Ca$_4$NS [P2/m] by r2SCAN+rVV10 → electrons outside the atoms per formula unit 1.09
Sc2IrPt3Ge4 [P-4m2] by r2SCAN meta-GGA → resistivity times mean free path along worst axis 15.4 ×10⁻¹⁶ Ω m²
rock-salt LaBi (100)/monazite NdPO$_4$ (001) contact by r2SCAN+rVV10 with HSE06 band edges (remark: this method failed a lab check: a barrier's change between two metals on one substrate; 4f levels left out) → electron barrier 2.57 eV, hole barrier 4.95 eV
Cd$_2$BiLuO$_6$ [R-3] by r2SCAN shifted to the HSE06 gap → refractive index at long wavelengths 2.15, electronic permittivity 4.62, refractive index at 589 nm 2.26, birefringence at long wavelengths 0.022, birefringence at 589 nm 0.017, onset of direct absorption at 1 per μm 2.75 eV
Cu$_2$Bi$_5$Rb$_3$S$_{10}$ [Pnnm] by r2SCAN+rVV10 shifted to the HSE06 gap → refractive index at long wavelengths 2.86, electronic permittivity 8.18, refractive index at 589 nm 3.23, birefringence at long wavelengths 0.160, birefringence at 589 nm 0.267, onset of direct absorption at 1 per μm 1.56 eV
TiMgN$_2$ [R-3m], (11-20) slab, 7.5 Å thick film by r2SCAN meta-GGA → calculated smallest direct gap 0.779 eV
alpha-Zn$_3$BPO$_7$, sulfur on the oxygen site (site 1 of 9), 1 out of 28 by r2SCAN+D3(BJ)-ATM → substitution energy 3.05 eV
Ag$_2$Ba$_2$SbP [P-6m2] by r2SCAN+rVV10 → field gradient Vzz (Ba) -0.97 ×10²¹ V/m², field gradient's asymmetry (Ba) 0.00, quadrupole coupling size (Ba) 5.51 MHz, highest NQR line (Ba) 2.76 MHz, field gradient Vzz (Sb) -9.52 ×10²¹ V/m², field gradient's asymmetry (Sb) 0.00
Zn$_2$Mg$_9$La [I4$_1$/amd] by r2SCAN meta-GGA → reflectance (450 nm) 68 %, reflectance (550 nm) 74 %, reflectance (633 nm) 75 %, reflectance (650 nm) 75 %
Sn$_2$Si$_5$C [I-4] by GFN1-xTB (tight binding) → elastic constant C44 48.91 GPa, highest zone-centre vibration of the computed cell 590.8 cm⁻¹, Poisson's ratio (Hill average) 0.328, longitudinal speed of sound in a polycrystal 6.173 km/s, transverse speed of sound in a polycrystal 3.122 km/s, elastic Debye temperature 382.3 K
AlYGeO$_5$ [Pbam], positive charge carriers (holes) by r2SCAN + spin-orbit coupling (remark: The holes are so heavy that they may hop rather than move in bands, which the calculation assumes) → Seebeck coefficient at 900 K (doping 1e+18 per cm³) 853 μV/K, Seebeck coefficient at 900 K (doping 1e+19 per cm³) 655 μV/K, Seebeck coefficient at 900 K (doping 1e+20 per cm³) 457 μV/K, Seebeck coefficient at 900 K (doping 1e+21 per cm³) 258 μV/K
CuPd$_8$As$_2$ [Cm] by r2SCAN meta-GGA → plasma frequency 3.40 eV, rms Fermi velocity 3.92 ×10⁵ m/s, resistivity times mean free path 17.8 ×10⁻¹⁶ Ω m², lowest plasma frequency 2.88 eV, highest plasma frequency 4.12 eV, resistivity times mean free path along best axis 12.9 ×10⁻¹⁶ Ω m²
Ti$_3$Se$_2$ [I4/mmm], same cell size and shape as Hf$_3$Se$_2$ by r2SCAN+rVV10 (remark: without LO-TO splitting) → highest zone-center phonon 336 cm-1
SnCaLi$_2$S$_4$ [I-42m] by HSE06 hybrid DFT → calculated least direct gap 3.68 eV, calculated band gap with spin-orbit coupling 3.51 eV, calculated least direct gap with spin-orbit coupling 3.68 eV
La$_2$BaO$_4$ [Fd-3m], chlorine on the oxygen site by r2SCAN with HSE06 band edges (remark: further charges may be stable) → unpaired electrons (charge +1) 0.00, unpaired electrons (charge 0) 1
SnPd$_6$Te$_2$ [P-62m], (10-10) slab, 19.3 Å thick film by HSE06 hybrid DFT → calculated band gap 0.00 eV
SnZn2SeTe2 [P3m1] by PET-OMat-S (machine-learned potential) (remark: without LO-TO splitting) → highest zone-center phonon 191 cm-1
KSb$_3$O$_4$Br$_2$ [Amm2] by r2SCAN meta-GGA → quadrupole coupling size (O) 5.11 MHz, highest NQR line (O) 1.52 MHz
SrBa$_4$O$_5$ [I4/m] by r2SCAN meta-GGA → electronic permittivity 3.83, ionic permittivity 47.6, refractive index 1.96, birefringence 0.004, reflectance below the gap 0.105, electronic polarisability 23.7 Å³ per formula unit
RuNiYP$_2$ [I-4m2] by r2SCAN meta-GGA → volume 14.8 Å³/atom
Cu2HgGeTe2S2 [Fmm2] by HSE06 hybrid DFT → electronic permittivity 10.1, refractive index 3.18, birefringence 0.344, reflectance below the gap 0.271, electronic polarisability 34.7 Å³ per formula unit
dolomite-type CaSnB$_2$O$_6$ by r2SCAN meta-GGA → gap slope with pressure 60.3 meV/GPa, calculated gap slope with log volume -7.35 eV, calculated least direct gap slope with log volume -6.90 eV, hydrostatic bulk modulus 122 GPa
Sc$_2$CaO$_4$ [Cmcm], hydrogen interstitial defect, optimal growth conditions for forming the defect by r2SCAN with HSE06 band edges → formation energy with Fermi level at valence band top (charge +1) -1.99 eV, formation energy with Fermi level at valence band top (charge -1) 6.26 eV
In$_4$GeS$_4$ [Pa-3] by r2SCANh → volume 25.7 Å³/atom [experimental value: volume = 24.75 Å³/atom (diffraction)]
SrMnSe2O6 [P2_1/c, monoclinic] by r2SCAN+U → electrons per atom (filled shells, Mn 3d) 5.2, band centre from the valence band top (filled shells, Mn 3d) -2.12 eV, electrons per atom (filled shells, Se 4p) 2.1, band centre from the valence band top (filled shells, Se 4p) -5.45 eV, electrons per atom (filled shells, O 2p) 5.0, band centre from the valence band top (filled shells, O 2p) -3.37 eV
GeSbSe [Pnna] by r2SCAN+D4 → density 5.04 g/cm³, energy above competing phases 7 meV/atom
CuAgAsS$_4$ [I-4] by r2SCAN meta-GGA → electrons per atom (filled shells, Ag 4d) 9.7, band centre from the Fermi level (filled shells, Ag 4d) -3.37 eV, electrons per atom (filled shells, Cu 3d) 9.6, band centre from the Fermi level (filled shells, Cu 3d) -2.31 eV, electrons per atom (filled shells, As 4s) 1.4, band centre from the Fermi level (filled shells, As 4s) -13.17 eV
AlMnCu$_2$Se$_4$ [I-4] by r2SCAN meta-GGA → highest phonon frequency 344 cm-1, mean phonon frequency 166 cm-1, Debye temperature of the mean phonon frequency 319 K, widest phonon gap 97 cm-1, zero point energy 31.0 meV/atom, isochoric specific heat at 298 K 0.356 J/(g K)
Mo$_2$MgO$_7$ [P2$_1$/c] by G₀W₀@r2SCAN (with r2SCAN's spin-orbit coupling added) → calculated least direct gap by G0W0 with spin-orbit coupling 6.68 eV, calculated excess of the least direct gap over the band gap by G0W0 with spin-orbit coupling 0.00 eV
Ba3AgF7 [Cmcm] by r2SCAN meta-GGA → energy above hull 79 meV/atom, cohesive energy 4.93 eV/atom, density 5.56 g/cm³
CaTaWO6 [P42nm], at 300 K by r2SCAN+U → cubic forces at classical thermal displacements percent of harmonic 14, four phonon percent of heat carrying phonons scattering 7, tunnelling percent of conductivity 7
Zn0.4375Cd0.5625S/Zn0.75Mg0.25Se on MgS0.9375Te0.0625(001) by HSE06 + spin-orbit coupling → electron barrier from the first layer into the second 0.477 eV, hole barrier from the first layer into the second -0.402 eV, calculated first layer's gap 2.466 eV, calculated second layer's gap 2.541 eV